Mo2SeS3 (P3m1), Se vacancy by HSE06 → (0/-1) charge transition level above the VBM 1.04 eV, (0/-1) charge transition level below the CBM 0.13 eV
triclinic ScPSe3S (P-1), magnesium at the scandium position by HSE06 (remark: further charges may be stable) → (0/-1) charge transition level above the VBM 0.54 eV, (0/-1) charge transition level below the CBM 1.46 eV
non-crystalline tantalum zirconium silicon oxide (Ta0.65Zr0.27Si0.08O2.325) by r²SCAN+rVV10 (remark: a learned potential made the glass) → mass per unit volume 6.805 g/cm³, Young's modulus (Y) 98.736 GPa, mean number of nearest neighbours around a cation 5.761, bond length averaged over all bonds 1.993 Å, per-atom formation energy -3.158 eV/atom
tetragonal MgHgSi2P4 (I-4), arsenic at the silicon position, site 2d at 0 0.5 0.75 by r²SCAN with HSE06 band edges → PL band width W(300 K) for hole capture by the 0 state 0.27 eV
monoclinic Na2GaI3 (C2/m), C2/m order by M05-2X → computed Eg 5.88 eV
BaCdSn (P63/mmc) by PET-OMAD-S (machine-learned potential) → bulk modulus B0 31 GPa
tetradymite-type Sb2Te2Se, fluorine at the tellurium position by HSE06 (remark: further charges may be stable) → (+1/0) charge transition level above the VBM 0.35 eV, (+1/0) charge transition level below the CBM 0.00 eV
tetragonal HfS (hafnium monosulfide) (I41md) by r2SCAN → percent a-axis strain at 1% volumetric strain 0.31, percent expansion of the c axis for 1% volume expansion 0.37
monoclinic HfFe2Pd8 (C2/m) by r2SCAN → average atomic basin volume of hafnium from Bader analysis 12.2 Å3, average atomic basin volume of iron from Bader analysis 10.9 Å3, average atomic basin volume of palladium from Bader analysis 16.3 Å3
orthorhombic Ba2BiAlSe5 (Cmc21) by r²SCAN+rVV10 and r²SCAN → frequency of the strongest IR mode 253 cm⁻¹, maximum IR mode intensity 420 km/mol, total IR intensity 2489 km/mol, ωLO,max 397 cm⁻¹
trigonal KSc5S6 (P-3m1) by r2SCAN → volume 19.3 Å³ per atom
tetragonal ScHfN2(001) (P4/mmm), ScN-terminated, with HfN beneath by r2SCAN → vacuum work function 1.93 eV
triclinic Pr2Mn3Sb4S12 (P-1) by r2SCAN → mean-field ordering temperature excluding 4f moments 208 K, Curie–Weiss temperature excluding 4f moments -209 K, total magnon bandwidth W_mag 22 meV, maximum magnon velocity 7.8 km/s, lowest magnon velocity 0.95 km/s
trigonal TiWAl10 (P312), +1.5% biaxial strain in the (0001) plane by PBEsol → DOS near EF (about ±0.4 eV) 0.507 states/eV per atom, spin polarisation in the vicinity of the Fermi level -3.61 %, energy relative to the unstrained structure 5.002 meV/atom, mean in-plane normal stress in the tension-positive convention 3.189 GPa
orthorhombic Ga(NH3)F3 (Aem2), mobile holes (h⁺) by HSE06+SOC (remark: The holes are so heavy that they may hop rather than move in bands, which the calculation assumes) → 300 K Seebeck coefficient when doped to 1e+18 carriers per cubic centimeter 820 uV/K, 300 K Seebeck coefficient when doped to 1e+19 carriers per cubic centimeter 622 uV/K, 300 K Seebeck coefficient when doped to 1e+20 carriers per cubic centimeter 424 uV/K, 300 K Seebeck coefficient when doped to 1e+21 carriers per cubic centimeter 231 uV/K
rutile germania by r2SCAN → elastic stiffness coefficient c33 586 GPa, elastic stiffness coefficient c44 158 GPa, elastic stiffness coefficient c66 262 GPa [lab value: C33 = 599.4 GPa (rutile structure, 298 K), C44 = 161.5 GPa (rutile structure, 298 K), C66 = 258.4 GPa (single crystal, ultrasonics)]
tetragonal Hf2RuPdBi2 (I-42d), carbon at the bismuth position by DD-RSH-CAM (remark: further charges may be stable) → (+2/+1) charge transition level above the VBM 0.14 eV, (+2/+1) charge transition level below the CBM 0.43 eV
cubic SrRu4Sb12 (Im-3) by r2SCAN → lightness in the CIE L*a*b* color space 77, CIE 1976 a* coordinate 1, colour coordinate b* -3, CIELAB chroma C* 3
BiAu3O6 (C2/m), at 600 K by r2SCAN → median mean free path of heat carriers 5.5 nm, median phonon group velocity (heat-carrying modes) 2.2 km/s, median relaxation time of heat-carrying phonons 2.7 ps
hexagonal niobium diboride by vdW-DF3-opt1 → DOS near EF (about ±0.4 eV) 0.335 states/eV per atom
hexagonal gallium(III) nitride, pair made of boron at the gallium position and calcium at the gallium position by HSE06 → total magnetization for charge state q = +1 2 μB, total magnetization for charge state q = 0 1 μB, total magnetization for charge state q = -1 0 μB
Sc3ZrRu2CuCd (C2/m) by r²SCAN+rVV10 → volume 17.8 Å³ per atom
trigonal Pb3H4Br2 (P-3m1) by HSE06 → formation energy 0.00 eV/atom
monoclinic Ca2LaSbO6 (P21/c) by r2SCAN → ωLO,max 702 cm⁻¹